When W5Mn (space group Cmmm) is calculated with r2SCAN, the plasma frequency is 5.17 eV, the Fermi velocity vF (rms) is 5.44 ×10⁵ m/s, the ρ0 × λ is 11.5 ×10⁻¹⁶ Ω m², the minimum plasma frequency is 4.70 eV, the maximum Drude plasma frequency is 5.42 eV and the electrical resistivity times electron mean free path (ρ·λ) for transport along the best axis is 10.2 ×10⁻¹⁶ Ω m². When the (10-11) facet of 6H-perovskite Ba3NiIr2O9 (Ba2O6-terminated, with Ir beneath) is calculated with r2SCAN, the work function φ is 4.09 eV. When Mg(HF)2(AsF6)2 (space group P-1, No. 2) is calculated with r2SCAN+rVV10, the number of 4s electrons per arsenic atom in filled states is 0.6, the centre of gravity of the occupied As 4s states with respect to the top of the valence band is -8.47 eV, the number of 4p electrons per arsenic atom in filled states is 0.9, the centre of gravity of the occupied As 4p states with respect to the top of the valence band is -4.59 eV, the number of 1s electrons per hydrogen atom in filled states is 0.3 and the centre of gravity of the occupied H 1s states with respect to the top of the valence band is -5.85 eV. When holes in Na3TaF8 (space group C2/c) is calculated with r2SCAN + spin-orbit coupling (remark: The holes are so heavy that they may hop rather than move in bands, which the calculation assumes), the max. power factor/τ (T = 300 K) is 4.4 ×10¹⁰ W/(m K² s), the max. power factor/τ (T = 600 K) is 3.8 ×10¹⁰ W/(m K² s) and the max. power factor/τ (T = 900 K) is 3.3 ×10¹⁰ W/(m K² s). When V7Ge (space group Pm-3, No. 200) is calculated with PBEsol, the magnetic moment per atom is 0.00 μB/atom. When ordered Ga0.75Al0.25P (space group P-4m2, No. 115) (biaxial ε∥ = -1.5%, (001) plane) is calculated with SevenNet-0 (machine-learned potential), the atomic volume is 20.6 Å³ per atom. When Fr2Ag2ZrTe4 (space group C222, No. 21) is calculated with r2SCAN+rVV10, the ΔE_hull is 0.0 meV per atom, the mass density is 6.29 g/cm³ and the ΔEf with SOC is -0.906 eV/atom. When Cs3P2Cl9 (space group P-3m1, No. 164) is calculated with r2SCAN+rVV10, the shortest P–Cl bond length is 2.23 Å and the shortest Cs–Cl bond length is 3.48 Å. We ran r2SCAN with HSE06 band edges on N_O in Lu3Ga5O12 garnet and found that its (+2/+3) CTL above the VBM is 0.96 eV, its (+2/+3) CTL below the CBM is 4.25 eV, its (+1/+2) CTL above the VBM is 1.64 eV, its (+1/+2) CTL below the CBM is 3.56 eV, its (0/+1) CTL above the VBM is 1.68 eV and its (0/+1) CTL below the CBM is 3.53 eV. We ran rev-vdW-DF2 on r-BN (space group R3m) (-3% uniaxial strain along [11-20]) (remark: without LO-TO splitting) and found that its highest optical phonon frequency at Γ is 1424 cm-1. In experiments on unstrained BN (rhombohedral, ABC stacking, R3m), the highest zone-centre phonon is 1366 cm⁻¹ (powder, Raman spectroscopy). We ran r2SCAN on a Na contact on Ge(001) and found that its interfacial energy γ is -0.10 J/m². When CaGeTe2 (space group R-3m) is calculated with PBEsol, the calculated direct gap Eg,dir is 1.506 eV. When CsCuSc2S4 (space group Cmcm, No. 63) is calculated with r2SCAN, the ⟨q_Bader⟩(Cs) is 0.78 e, the ⟨q_Bader⟩(Cu) is 0.48 e, the ⟨q_Bader⟩(Sc) is 1.88 e and the ⟨q_Bader⟩(S) is -1.25 e. We ran PBEsol on LuHfNi2Ga4 (space group Amm2, No. 38) and found that its formation energy per atom is -0.64 eV/atom. We ran r2SCAN on Pb6ZrO8 (space group P21/c, No. 14) and found that its mass density is 7.96 g/cm³, its energy relative to competing phases is 43 meV per atom and its E_coh is 4.73 eV/atom. We ran r2SCAN+U on TiSnNbO6 (space group P-31c) (at 300 K) and found that its Λ_median of heat-carrying phonons is 28 nm, its median velocity of the phonons responsible for heat conduction is 3.5 km/s and its median lifetime of heat-carrying phonons is 7.2 ps. We ran r2SCAN+rVV10 on Ba2YSb2 (space group Ibam, No. 72) and found that its shortest Y–Sb bond length is 3.05 Å and its shortest Ba–Sb bond length is 3.47 Å. We ran r2SCAN+rVV10 on α-PbO (space group P4/nmm, No. 129) (temp. 600 K) and found that its median group velocity of heat-carrying phonons along the direction of highest thermal conductivity is 1.6 km/s and its median relaxation time of heat-carrying phonons along the highest-κ direction is 5.6 ps. When YS2 (space group C2/m) (at 600 K) is calculated with r2SCAN, the Λ_median of heat-carrying phonons is 16 nm, the median velocity of the phonons responsible for heat conduction is 2.8 km/s and the median lifetime of heat-carrying phonons is 5.2 ps. When Ba2Cu3P (space group Pmm2, No. 25) (same cell size and shape as Ba2Pd3P) is calculated with PBEsol, the density of electronic states g(E) within roughly 0.2 eV on either side of the Fermi level is 0.425 states/eV per atom, the ħω_p (directional average) is 3.253 eV and the direction-averaged ρλ is 23.03 10⁻¹⁶ Ω m². When Zr2Ta3Ir (space group P63/mmc, No. 194) is calculated with r2SCAN, the shortest Ta–Ir bond length is 2.70 Å and the shortest Zr–Ta bond length is 3.11 Å. We ran r2SCAN on AgCuHgGaS4 (space group I-4) (wavelength: 1064, thickness: 10) and found that its polarization-dependent reflectance difference (1064 nm) is 7 points. When Sc4Pd2AgAu (space group R-3m, No. 166) is calculated with r2SCAN, the ε″ (interband, 0.5 eV) is 37, the ε″ (interband, 0.75 eV) is 15, the ε″ (interband, 1 eV) is 8.2, the ε″ (interband, 1.25 eV) is 6.6, the ε″ (interband, 1.5 eV) is 6.7 and the ε″ (interband, 2 eV) is 4.8. We ran BEEF-vdW on cubic Laves phase EuRh2 ((001) in-plane biaxial strain of -3.6%, no out-of-plane cell relaxation) and found that its magnetic moment per atom is 2.15 μB/atom. We ran PBEsol on tetragonal AgGaS2 (+2.4% strain along the [110] axis, no transverse cell relaxation) and found that its lowest optical phonon frequency at Γ (imaginary shown as negative) is 36.74 cm-1. When V_Pt^{0} in Pt17Ge9 (space group Amm2, No. 38) is calculated with r2SCAN, the change in total supercell magnetisation on introducing a vacancy is 0.00 μB. We ran r2SCAN on Cr2Mo3N6 (space group Cm, No. 8) and found that its atomic volume is 10.0 Å³ per atom. When Cd_In in HgInAsSe (space group R3m, No. 160) (site fraction 1/7) is calculated with PET-OMat-S (machine-learned potential), the substitution energy E_sub is 0.59 eV. We ran r2SCAN on ZrMn4Ge6 (space group Fmm2, No. 42) and found that its zirconium electric field gradient (Vzz) is 8.19 ×10²¹ V/m², its quadrupole asymmetry parameter for zirconium is 0.62, its magnitude of the Zr quadrupole coupling constant is 34.9 MHz and its position of the highest-frequency peak in the zirconium NQR spectrum is 9.82 MHz. When Cs2LiBiBr6 (space group Fm-3m) is calculated with r2SCAN+rVV10, the ΔE_hull is 1 meV per atom, the E_coh is 3.02 eV/atom, the mass density is 4.71 g/cm³ and the ΔEf with SOC is -1.516 eV/atom. We ran HSE06 on a neutral V-on-Al antisite in V2AlN (space group R-3m) (28-atom cell) and found that its density of electronic states g(E) within roughly 0.4 eV on either side of the Fermi level is 0.581 states/eV per atom. We ran r2SCAN on Ni3IrB2 (space group C2/m, No. 12) and found that its bulk resistivity times mean free path along the axis where the product is largest is 22.3 ×10⁻¹⁶ Ω m².